DFT results

Pd2LaGeP [I4mm, no. 107] / DFT (r2SCAN) / resistivity times mean free path along worst axis: 17.3 ×10⁻¹⁶ Ω m²
Cr2O3 [P6_322, no. 182] / r²SCAN+U / volume: 9.7 Å³/atom; vs experiment: Cr2O3 (R-3c): volume = 9.64 Å³/atom (diffraction)
CuCd2GaSe4 [I-4] / DFT (PBEsol) (remark: without LO-TO splitting) / top optical phonon: 241 cm-1
NiZr2P2 [P6_3/mmc, no. 194], holes / HSE06 + spin-orbit coupling / Seebeck coefficient at 900 K (doping 1e+18 per cm³): -24 μV/K / Seebeck coefficient at 900 K (doping 1e+19 per cm³): -24 μV/K / Seebeck coefficient at 900 K (doping 1e+20 per cm³): -22 μV/K / Seebeck coefficient at 900 K (doping 1e+21 per cm³): -2 μV/K
spinel Si3N4, P incorporated on the N sublattice / r²SCAN with HSE06 band edges (remark: further charges may be stable) / transition level above valence band (0/-1): 4.49 eV / transition level below conduction band (0/-1): 0.26 eV / transition level above valence band (-1/-2): 4.69 eV
Hg2AgBSe4 [I-42m, no. 121] / hybrid DFT (HSE06) / computed band gap: 0.80 eV
YTl3As2O6 [P-3m1, no. 164] / DFT (r2SCAN) / distance to the next valence band: 0.00 eV
NaIn3P2Te2 [P-4m2] / DFT (r2SCAN) / volume: 31.4 Å³/atom
Ba2Ni2Sn2N [C2/m] / DFT (r2SCAN) / unscreened plasma energy of free electrons: 3.10 eV / least unscreened plasma energy over polarisations: 1.78 eV / lowest plasmon: 11.28 eV / sunlight absorbed by an opaque piece: 50 % / daylight through a 10 nm film: 43 % / width of hyperbolic range: 0.10 eV
NbLa2MgO6 [R-3, no. 148] / PET-OMat-S (machine-learned potential) (remark: without LO-TO splitting) / top optical phonon: 690 cm-1
HfCrSi2C4 [P3m1] / hybrid DFT (HSE06) / computed band gap: 1.06 eV
In2Ca6O [Fm-3m, no. 225], -1% biaxial strain in the (110) plane / HSE03 / volume: 27.5 Å³/atom
CuHf2Bi3 [P-4m2] / DFT (r2SCAN) / density: 12.32 g/cm³ / mean distance to the nearest neighbour: 2.953 Å / lattice constant a: 4.025 Å / lattice constant c: 8.717 Å / mean distance from the Bi site to its first shell of neighbours: 2.999 Å
GaCa6N5 [P6_3/mcm, no. 193] / DFT (r2SCAN) / energy above hull: 0.0 meV/atom / cohesive energy: 4.25 eV/atom / density: 3.04 g/cm³
CuC4NH3I [P-1, no. 2], nanosheet, 2 layers / HSE06+D3 / cleavage energy: 0.22 J/m2
CoTi2Se4 [C2/m] / DFT (PBEsol) / bulk modulus: 82 GPa
Mg3Hg2Se5 [I-4m2] / DFT (r2SCAN) / computed band gap: 0.98 eV
Y3SeS2 [P-3m1, no. 164] / DFT (r2SCAN) / interband ε2 (3 eV): 1.3 / interband ε2 (5 eV): 3.7
TiSi4C5 [I-4], +1.2% biaxial strain in the (001) plane / DFT (PBEsol) / lowest optical phonon at the zone centre (negative if imaginary): 284.5 cm⁻¹ / mean electronic relative permittivity: 9.889 / long-wavelength refractive index (mean over directions): 3.145 / birefringence (extraordinary less ordinary index): -0.022
Pd7ScSb2 [I4/mmm, no. 139] / DFT (r2SCAN) / states at Fermi level with spin-orbit coupling: 0.29 per eV per atom
In2Co3Ta [P4/mmm, no. 123] / DFT (r2SCAN) (remark: metallic, and in good metals electrons carry most of the heat) / bulk over shear modulus: 1.97 / longitudinal sound speed: 4.83 km/s / transverse sound speed: 2.66 km/s / mean sound speed: 2.96 km/s / Debye temperature: 358 K / minimum lattice thermal conductivity: 0.93 W/(m K)
N6H15Ta2Cl7 [Cmcm, no. 63] / r²SCAN+rVV10 / electrons per atom (filled shells, Cl 3p): 5.5 / band centre from the valence band top (filled shells, Cl 3p): -1.71 eV
Sn4AuRh [P4/mmm, no. 123] / DFT (r2SCAN) / permittivity at 633 nm (ε1): -5.9 / permittivity at 633 nm (ε2): 30
Fe4TiY [F-43m, no. 216] / DFT (r2SCAN) (remark: metallic, and in good metals electrons carry most of the heat) / bulk over shear modulus: 1.78 / longitudinal sound speed: 5.61 km/s / transverse sound speed: 3.18 km/s / mean sound speed: 3.54 km/s / Debye temperature: 426 K / minimum lattice thermal conductivity: 1.1 W/(m K)